At the r2SCAN+U and HSE06 level, PdMnAsO6 [C2/c, No. 15] shows a static dielectric constant ε_0 of 14.4.

At the DFT (PBEsol) level, hawleyite (cadmium sulfide) (+6.75% shear strain between [001] and [110]) (remark: doubtful) shows a static dielectric constant ε_0 of 10.0. Experiment gives unstrained CdS (wurtzite, zincblende) a static permittivity of 8.9 (300 K).

According to DFT (r2SCAN), ordered Ba0.5Sr0.5CdOS [P3m1, No. 156] has a static dielectric constant ε_0 of 10.6.

At the r2SCAN+U and HSE06 level, Mn2O4B [P2_1/c, No. 14] shows a static dielectric constant ε_0 of 10.8.

At the DFT (r2SCAN) level, CaBi2O4 [C2/c] shows a static dielectric constant ε_0 of 15.9.

At the DFT (r2SCAN) level, kotoite-type cadmium orthoborate shows a static dielectric constant ε_0 of 9.5.

According to r2SCAN+D4, KCuCl2 [I-42d] (+1.5% biaxial strain in the (001) plane) has a static dielectric constant ε_0 of 9.1.

At the DFT (PBEsol) level, Al2AgNaS4 [I-4, No. 82] shows a static dielectric constant ε_0 of 7.5.

At the DFT (PBEsol) level, AlSb3Nb4O16 [P1, No. 1] (remark: doubtful: the cell isn't fully relaxed) shows a static dielectric constant ε_0 of 32.1.

At the r2SCAN+U, with HSE06's ε∞ level, Cr2Y2O7 [Fd-3m, No. 227] shows a static dielectric constant ε_0 of 43.4.

According to DFT (r2SCAN), HgGaAlTe2SSe [P1] (remark: doubtful) has a static dielectric constant ε_0 of 13.2.

At the DFT (r2SCAN) level, InGeO3 [P-31m, No. 162] shows a static dielectric constant ε_0 of 8.8.

According to r2SCAN+rVV10 and HSE06, C10H8MnN6O4S2 [P-1, No. 2] has a static dielectric constant ε_0 of 5.2.

According to r2SCAN+rVV10 and HSE06, neptunyl fluoride [R-3m, No. 166] has a static dielectric constant ε_0 of 5.9.

According to DFT (PBEsol), Cd2ZnTe3 [Cmc2_1, No. 36] (remark: doubtful) has a static dielectric constant ε_0 of 11.4.

At the DFT (r2SCAN) level, wolframite-type magnesium tungstate [P2/c, No. 13] shows a static dielectric constant ε_0 of 13.3. Measurements on it find a static permittivity of 18 (298 K, component eps11, 5-500 kHz).

At the DFT (PBEsol) level, Ca2As2O7 [P-1] shows a static dielectric constant ε_0 of 10.6.

According to DFT (r2SCAN), MgPtF6 [R-3] has a static dielectric constant ε_0 of 4.5.

According to r2SCAN and r2SCAN+rVV10, SrAg2SiSe3S [P1] has a static dielectric constant ε_0 of 12.7.

At the DFT (PBEsol) level, CaZn2O3 [I-4m2] shows a static dielectric constant ε_0 of 9.0.

According to DFT (r2SCAN), CaZrO3 [R3c] has a static dielectric constant ε_0 of 22.0. As measured, CaZrO3 (orthorhombic perovskite, Pnma) has a static permittivity of 30.

According to revPBE+D3, bixbyite In2O3 [Ia-3] has a static dielectric constant ε_0 of 11.5.

According to DFT (PBE), NaCl-type lithium bromide has a static dielectric constant ε_0 of 17.7. In the lab, LiBr (Fm-3m) shows a static permittivity of 13.23 (290 K).

At the DFT (r2SCAN) level, Zr3O3N2 [Cmc21] shows a static dielectric constant ε_0 of 19.1.

According to r2SCAN+rVV10, trigonal selenium has a static dielectric constant ε_0 of 12.0. Experiment gives it a static permittivity of 8.5 (hexagonal, 300 K).

According to DFT (r2SCAN), NaSr2AcTe2Se2 [P2/m] (+1% uniaxial strain along [010]) has a static dielectric constant ε_0 of 13.9.

At the r2SCAN+U and HSE06 level, NiPdB2O6 [R-3, No. 148] shows a static dielectric constant ε_0 of 8.5.

According to r2SCAN and HSE06, gadolinium tantalate [I4_1/a, No. 88] has a static dielectric constant ε_0 of 17.8.

According to DFT (PBEsol), Ta2YScO8 [P2, No. 3] has a static dielectric constant ε_0 of 23.9.

At the DFT (r2SCAN) level, SrK2P2O7 [P2_1/c, No. 14] shows a static dielectric constant ε_0 of 7.5.

According to DFT (r2SCAN), AgCu2PS4 [Pmn21] (+2.4% uniaxial strain along [010], other dimensions held) has a static dielectric constant ε_0 of 9.8.

According to DFT (r2SCAN), ordered Mg0.5Cd0.5GeP2 [I-4, No. 82] has a static dielectric constant ε_0 of 11.8.